First-principles data

C2 Ni5Ge3(100) on Pm-3m TmMg(110) by r²SCAN+rVV10 → separation work 3.61 J/m², closest atomic contact across the interface 2.48 angstrom, contact potential 1.00 eV
Co7Ge [Cmcm] by r²SCAN → volume per atom 11.3 Å3/atom
B4S7Sr [Pmn21, No. 31], (100) face, top layer BS2, then S, from the bulk band edges by r²SCAN → conduction band minimum below the vacuum level 3.00 eV
scheelite-type hafnium(IV) silicate, temperature: 600 K by r²SCAN → heat-carrier mean free path (median) 32 nm, median v_g (heat carriers) 3.6 km/s, median τ of heat-carrying phonons 7.9 ps
MnGaF5·2H2O [Imma, No. 74] by HSE → calculated E_g 5.01 eV
IrNiO4 [I41md, No. 109] by r²SCAN+U → Ni 3d contribution to N(E_F) in states per eV per Ni atom 0.21, Ir 5d contribution to N(E_F) in states per eV per Ir atom 0.78, O 2p contribution to N(E_F) in states per eV per O atom 0.29
black elemental phosphorus, -1.5% [100] uniaxial strain by rVV10 (remark: without LO-TO splitting) → highest optical phonon frequency at Γ 461 cm^-1 [observed: unstrained P (orthorhombic A17 black phosphorus, Cmce): highest zone-centre phonon = 467 cm⁻¹ (Raman)]
Ca3In4Pd4 [Immm, No. 71] by r²SCAN → heat of formation -0.71 eV/atom
Ga4HoNi [Cmcm, No. 63] by r²SCAN → volume per atom 16.6 Å3/atom [observed: volume = 16.76 Å³/atom (diffraction)]
Cu5Ge2Ni [Pbam, No. 55] by r²SCAN → energy width ΔE of the hyperbolic window 0.00 eV, mean imaginary dielectric constant ε₂ due to interband transitions at wavelengths of 800 to 2500 nm 34
Nb2O7PbRb2 [Imm2, No. 44] by r²SCAN shifted to the HSE06 gap → refractive index n along [100] at λ = 589 nm 2.14, real part of the refractive index for E ∥ b at 589 nm 2.18, real part of the refractive index for E ∥ c at 589 nm 2.12
PSSe3Y [P-1, No. 2], temperature: 300 K by r²SCAN+rVV10 → median velocity of phonons carrying heat along the best-conducting direction 1.5 km/s, median relaxation time τ of the heat carriers in the direction of maximum thermal conductivity 13 ps
P2Pt7Sb2Y [I4/mmm, No. 139] by r²SCAN → energy width ΔE of the hyperbolic window 0.00 eV, mean imaginary dielectric constant ε₂ due to interband transitions at wavelengths of 800 to 2500 nm 39
C6H8Cl2N2Pt [P2/c, No. 13] by HSE (remark: doubtful: it includes the strain energy of another functional's geometry) → heat of formation -0.25 eV/atom
GeMoO6Ti [P-1, No. 2] by r²SCAN+U → density 5.57 g/cm3, decomposition energy (negative if stable) 26 meV per atom
GaScZn2 [Cmcm, No. 63] by r²SCAN → reflectivity (450 nm) 48 %, reflectivity (550 nm) 52 %, reflectivity (633 nm) 56 %, reflectivity (650 nm) 57 %
Rh3Sc [I4/mmm, No. 139] by r²SCAN → energy width ΔE of the hyperbolic window 0.00 eV, mean imaginary dielectric constant ε₂ due to interband transitions at wavelengths of 800 to 2500 nm 70
K2ReF6 [P-3m1] by GW (G0W0@r²SCAN) → calculated E_g 6.06 eV
Se3Y4Zn [Pm-3m, No. 221] by r²SCAN → volume per atom 24.3 Å3/atom
FeNiS4 [P21/c, No. 14] by r²SCAN → energy separation to the next valence band of the same spin 0.52 eV
CsRb3In2Br6 [C2/m] by r²SCAN+rVV10 → heat of formation -1.54 eV/atom
Al3CaMg [I-4m2, No. 119] by r²SCAN → unscreened free-carrier plasma energy ħω_p 4.37 eV, lowest bare plasma energy over all polarisations 3.00 eV, lowest plasmon energy 12.78 eV, percentage of solar radiation absorbed by an opaque slab 40 %, visible light transmission (VLT) through a 10 nm film 15 %, energy width ΔE of the hyperbolic window 0.11 eV
Ba(OH)I·4H2O [P-1, No. 2] by r²SCAN+rVV10 → elastic stiffness C44 5.7 GPa, elastic stiffness C55 16.1 GPa, elastic stiffness C66 6.9 GPa, elastic stiffness C14 0.5 GPa, elastic stiffness C15 -6.7 GPa, elastic stiffness C16 -2.1 GPa
Sc5As3Te2 [R-3m] by r²SCAN → shear modulus μ 55 GPa, Young's modulus (Y) 135 GPa